Computed values

| crystal | space group | case | method | remark | result | lab value |
|---|---|---|---|---|---|---|
| SrMnPdAs$_2$ (100) surface | I$\bar{4}$m2, #119 | 8.3 Å thick film | hybrid DFT (HSE06) | doubtful | work function 4.03 eV | - |
| Ba$_2$C | P4/mmm, #123 | - | DFT (r2SCAN) | - | principal EFG component V$_{zz}$ at the C site -6.37 ×10²¹ V/m²; asymmetry parameter η of the C EFG tensor 0.00 | - |
| GaCrO3 | C2/c | - | r2SCAN+U | - | shear modulus 81.1 GPa; elastic modulus 213 GPa; lateral contraction ratio ν 0.32; density 5.35 g/cm^3; bulk modulus −V(∂P/∂V) 192 GPa; universal anisotropy index (5G_V/G$_R$ + K$_V$/K$_R$ − 6) 0.32 | - |
| TiMoTe$_3$F | P3m1, #156 | - | r2SCAN+rVV10 | - | m(Ti) 0.75 Bohr magnetons | - |
| Cs$_2$CuH$_3$ | P6$_3$/mmc, #194 | - | r2SCAN+rVV10 | - | mean Bader basin volume V$_{Bader}$ of Cs 39.1 Å3; mean Bader basin volume V$_{Bader}$ of Cu 24.3 Å3; mean Bader basin volume V$_{Bader}$ of H 13.1 Å3 | - |
| Ge$_2$S$_5$ | P$\bar{1}$, #2 | - | r2SCAN+rVV10 | - | Ge 4s orbital occupancy per atom 1.2; occupied Ge 4s band center relative to the valence band maximum -9.91 eV; Ge 4p orbital occupancy per atom 2.2; S 3p orbital occupancy per atom 4.4; occupied S 3p band center relative to the valence band maximum -2.63 eV | - |
| La$_4$P$_3$S | Cmmm, #65 | - | r2SCAN+rVV10 | - | lightness (L*) 61; a* value -1; colour coordinate b* 1; C*$_{ab}$ 2 | - |
| Ba$_4$Ir$_3$Ag | Pm, #6 | - | DFT (r2SCAN) | - | K$_0$ 44 GPa | - |
| Sr$_3$Al$_2$Sn$_2$ | Immm, #71 | - | DFT (r2SCAN) | - | shear modulus 28 GPa; elastic modulus 69 GPa | - |
| monoclinic Tl2CeAg2Se4 (thallium cerium silver selenide) | C2/m | - | r2SCAN+rVV10 | - | E$_f$ -0.86 eV per atom | - |
| K$_2$NpTe$_3$ | C2/m, #12 | - | r2SCAN+rVV10 | - | crystal binding energy relative to isolated atoms 3.65 eV per atom; density 5.18 g/cm^3; formation energy per atom including spin-orbit coupling -1.261 eV per atom | - |
| Eu$_2$BiVO$_6$ | Cmc2$_1$, #36 | - | DFT (r2SCAN) | - | Eu-projected spin moment magnitude from a calculation with spin-orbit coupling 6.50 Bohr magnetons; V-projected spin moment magnitude from a calculation with spin-orbit coupling 0.37 Bohr magnetons; net μ$_{spin}$ (SOC) 13.95 μB per formula unit | - |
| LaRu$_2$P$_2$ | I4/mmm, #139 | - | r2SCAN, at 300 K with vibrations | - | phonon-corrected volume V at 300 K from the r2SCAN meta-GGA 17.94 Å^3/atom | - |
| aluminum niobate (AlNbO$_4$) | I4$_1$md, #109 | +0.75% shear, axes [001] and [100] | HSE06+BSE | - | E$_B$ of the lowest-lying direct exciton 0.614 eV; n at 589 nm including e–h interaction 2.276 | - |
| rock-salt thallium chloride | - | (110)-plane biaxial strain: +2% | MS2 | - | volume per atom 33.3 Å^3/atom | unstrained TlCl (Pm-3m): volume 29.68 Å³/atom (diffraction) |
| Cu$_2$Sc$_2$O$_5$ | Pna2$_1$, #33 | - | DFT (r2SCAN) | - | volume per atom 11.2 Å^3/atom | volume 11.26 Å³/atom (diffraction) |